First-principles data

With r²SCAN, we obtain for Fe5PtRh2 (I4/mmm, No. 139) a stiffness coefficient c11 of 328 GPa, a stiffness coefficient c12 of 108 GPa, a stiffness coefficient c13 of 172 GPa, a stiffness coefficient c33 of 254 GPa, a stiffness coefficient c44 of 109 GPa and a stiffness coefficient c66 of 46.5 GPa.

With r2SCAN+rVV10, we obtain for Fm-3m platinum(111) on a Pn-3m SiC2N4(111) substrate a shortest film–substrate distance of 2.10 angstrom.

Calculations on AgZn2GaTe4 (I-42m) with r2SCAN and r2SCAN+rVV10 (remark: signs depend on the cell's orientation) yield a r41^el of 5.00 pm/V and a r63^el of 5.00 pm/V.

With r2SCAN+U, we obtain for SrNi2(PO4)2·2H2O (C2/m, No. 12) an atomic volume of 9.5 Å3/atom. When it is measured, the volume is 9.52 Å³/atom (296 K, diffraction).

With r2SCAN+rVV10, we obtain for Ba8Bi4O3 (I4/mmm, No. 139) an atomic volume of 35.0 Å3/atom.

Calculations on PbS3Sn (Pnma, No. 62) with PBEsol, with the gap widened to HSE06's yield a high-frequency dielectric constant with the band gap corrected to the HSE06 value of 9.9 and a total (electronic + ionic) dielectric constant with the gap shifted to that of HSE06 of 27.0.

With PBEsol, we obtain for a (110) thin film of Al3Zn (parent-cubic {100} orientation, thickness of about 8 Å, with replacement of the outermost aluminum by cadmium) a theoretical E_gap of 0.00 eV.

Calculations on AlF7Tl4 (C2/m, No. 12) with r2SCAN+rVV10 yield a mean Bader atomic volume of thallium of 29.1 Å3, a mean Bader atomic volume of aluminum of 3.0 Å3 and a mean Bader atomic volume of fluorine of 14.0 Å3.